* LiH in Fm-3m, No. 225: DFT-PBEsol volume 7.8 Å³/atom; vs measured: volume = 8.45 Å³/atom (diffraction)
* PbAg2BaCl6 in R3, No. 146: r²SCAN+rVV10 volume 27.6 Å³/atom
* AgCu3Rb2Fr2Te4 in Cm, No. 8: HSEsol volume 32.8 Å³/atom
* SrNiLiGa in R3m: MACE-MPA-0 (machine-learned potential) volume 21.5 Å³/atom
* InWTi2 in P4/mmm, No. 123, +3% [110] uniaxial strain: optB86b-vdW volume 17.5 Å³/atom
* Ni5Te2O12 in C2, No. 5: r²SCAN+U volume 11.3 Å³/atom
* NbGe in P63/mmc, No. 194: TM volume 17.7 Å³/atom
* ordered Cd0.5Zn0.5O in R3m, No. 160: DFT-r2SCAN volume 13.9 Å³/atom
* ordered Sn0.25Ge0.125Si0.625 in Ima2, No. 46: PET-MAD-S 1.6 (machine-learned potential) volume 23.9 Å³/atom
* Be3K4O5 in C2/c, No. 15: DFT-r2SCAN volume 14.6 Å³/atom
* wadsleyite (Mg2SiO4): r²SCAN+D3(BJ) volume 9.5 Å³/atom; vs measured: volume = 9.61 Å³/atom (diffraction)
* FeRuNaP2 in I-4m2, No. 119: SCAN volume 14.4 Å³/atom